Computed values

[PET-OMAD, anharmonic (SCPH), at 300 K, on a structure that the potential relaxed and DFT didn't] SiO2 (space group P6222), temperature: 300: SCPH atomic volume at room temperature using a machine learning interatomic potential = 13.81 Å³ per atom; vs observed: volume = 13.23 Å³/atom (diffraction)